{"formula": "RaPb₂BrF₅", "sg": "P4/nmm", "xc": "r2SCAN", "distance to the convex hull [meV atom⁻¹]": 0.0, "cohesive energy (E_coh) [eV/atom]": 4.30, "density [g/cm^3]": 7.63, "formation enthalpy with spin-orbit coupling [eV/atom]": -2.792}
{"formula": "Sb2Se3", "sg": "C2/m", "xc": "HSE06 with spin–orbit coupling", "undoped electrical conductivity over relaxation time at 600 K [×10¹⁸ per Ω m s]": 0.0047, "undoped electrical conductivity over relaxation time at 900 K [×10¹⁸ per Ω m s]": 0.12}
{"formula": "RbLi₃Ta₄O₁₂", "sg": "Im-3", "xc": "HSE06", "calculated band gap Eg [eV]": 4.43}
{"formula": "Ag₂S₃", "sg": "Fdd2", "xc": "r2SCAN+rVV10", "density [g/cm^3]": 4.64, "E_hull (compound itself excluded from the hull) [meV atom⁻¹]": 113, "cohesive energy (E_coh) [eV/atom]": 3.10}
{"formula": "AgCrHfS₄", "sg": "Cm", "xc": "r2SCAN", "ratio of bulk to shear moduli (K/G)": 2.66, "speed of longitudinal sound waves [km/s]": 3.79, "vt [km/s]": 1.90, "mean sound velocity vm [km/s]": 2.13, "Debye temp. [K]": 232, "amorphous limit of the lattice thermal conductivity [W/m·K]": 0.57}
{"formula": "Co₂Ga", "sg": "Pnma", "xc": "r2SCAN", "magnetic moment [μB/atom]": 1.02}
{"formula": "Sr₃Pt₂Cu₄", "sg": "C2/m", "xc": "r2SCAN", "stiffness matrix element C44 [GPa]": 28.7, "stiffness matrix element C55 [GPa]": 29.7, "stiffness matrix element C66 [GPa]": 28.8, "stiffness matrix element C15 [GPa]": -11.8, "stiffness matrix element C25 [GPa]": -11.4, "stiffness matrix element C35 [GPa]": -11.7}
{"formula": "NiZn₂Al", "sg": "P6₃/mmc", "xc": "r2SCAN", "modulus of rigidity (G) [GPa]": 64.0, "Young's modulus of elasticity [GPa]": 164, "Poisson ratio": 0.28, "density [g/cm^3]": 6.61, "K [GPa]": 124, "universal elastic anisotropy index": 0.21}
{"formula": "BaSrCa₂Pt", "sg": "P4/mmm", "xc": "r2SCAN", "unscreened free-carrier plasma energy ħω_p [eV]": 2.97, "lowest plasmon energy ħω_pl [eV]": 7.13, "negative of the ratio of the real to the imaginary part of the permittivity at 633 nm": 0.88, "solar energy absorption of an opaque layer [%]": 42, "visible light transmittance of a 10 nm film [%]": 54, "hyperbolic bandwidth [eV]": 0.00}
{"formula": "K2C2O4·H2O", "sg": "C2/c", "xc": "r2SCAN", "K RMS displacement per axis at 298 K [Å]": 0.152, "H RMS displacement per axis at 298 K [Å]": 0.196, "C RMS displacement per axis at 298 K [Å]": 0.134, "O RMS displacement per axis at 298 K [Å]": 0.168}
{"formula": "ScPuSe2", "sg": "R-3m", "xc": "r2SCAN", "Sc-site Vzz [×10²¹ V/m²]": -0.18, "scandium electric field gradient (EFG) asymmetry parameter": 0.00, "Sc NQCC (absolute value) [MHz]": 0.978, "frequency of the uppermost Sc NQR line [MHz]": 0.210, "Se-site Vzz [×10²¹ V/m²]": 0.60, "selenium electric field gradient (EFG) asymmetry parameter": 0.00}
{"formula": "neighborite (NaMgF₃)", "observed": "volume 11.29 Å³/atom (diffraction)", "xc": "r2SCAN+D3", "cell volume per atom [Å^3/atom]": 10.9}
{"formula": "ScInS₃", "sg": "Cmc2₁", "xc": "HSE06, with r2SCAN's spin-orbit correction", "calculated absorber band gap in the cell [eV]": 2.61}
{"formula": "Mg4PtAu", "sg": "P4/mmm", "xc": "r2SCAN", "calculated band gap Eg [eV]": 0.00}
{"formula": "CaBi₂O₆", "sg": "P4₂/mnm", "case": "p-type transport", "xc": "HSE06 with spin–orbit coupling", "Seebeck coefficient α for a doping density of 1e+18/cm³ at 600 K [μV K⁻¹]": 691, "Seebeck coefficient α for a doping density of 1e+19/cm³ at 600 K [μV K⁻¹]": 493, "Seebeck coefficient α for a doping density of 1e+20/cm³ at 600 K [μV K⁻¹]": 298, "Seebeck coefficient α for a doping density of 1e+21/cm³ at 600 K [μV K⁻¹]": 124}
{"formula": "CaMg₅Pd₂", "sg": "Immm", "xc": "r2SCAN", "bulk elastic modulus [GPa]": 49}
{"formula": "Cs₂KPb₂Cl₇", "sg": "I4/mmm", "xc": "r2SCAN shifted to the HSE06 gap with spin–orbit coupling", "n(0)": 1.87, "high-frequency dielectric constant": 3.49, "589 nm refractive index": 2.06, "birefringence in the long-wavelength limit": 0.032, "birefringence value (Δn) at λ = 589 nm": 0.150, "absorption threshold for vertical transitions at α = 1 μm⁻¹ [eV]": 2.19}
{"formula": "HfZr₂Bi", "sg": "I-4", "xc": "r2SCAN", "avg. Bader vol. (Hf) [Å³]": 22.6, "avg. Bader vol. (Zr) [Å³]": 20.2, "avg. Bader vol. (Bi) [Å³]": 32.2}
{"formula": "SrS3", "sg": "Aea2", "xc": "PET-OMat-S+D3(BJ) (machine-learned potential)", "E_form [eV/atom]": -1.21}
{"formula": "Fe2OsCl8", "sg": "P1", "xc": "r2SCAN+U+rVV10 shifted to the HSE06 gap", "calculated absorption edge offset above Eg [eV]": 0.02, "absorption threshold for vertical transitions at α = 10 μm⁻¹ [eV]": 1.37, "optical absorption coefficient for vertical transitions at a wavelength of 589 nm [per μm]": 0.13, "ideal solar cell efficiency for a 0.5 μm thick absorber with direct absorption only [%]": 27.5}
{"formula": "Fe₃SnTe₂", "sg": "P6₃/mmc", "xc": "r2SCAN+rVV10", "magnetic moment [μB/atom]": 1.24}
{"formula": "LaRh₅SnP₂", "sg": "P4/mmm", "xc": "r2SCAN", "unscreened free-carrier plasma energy ħω_p [eV]": 3.95, "minimum unscreened ħω_p over polarizations [eV]": 3.31, "lowest plasmon energy ħω_pl [eV]": 7.16, "solar energy absorption of an opaque layer [%]": 45, "visible light transmittance of a 10 nm film [%]": 24, "hyperbolic bandwidth [eV]": 0.00}
{"formula": "hcp Er(0001)/cubic InP(110) stack", "xc": "r2SCAN+rVV10", "remark": "this method failed a lab check: work of separation", "ideal work of separation (W_sep) [J m-2]": 2.47}
{"formula": "double perovskite Sr₂SmSbO₆", "case": "(010)-oriented surface, outermost layer O, subsurface O and SrO", "xc": "r2SCAN", "E_surf [J m-2]": 1.28}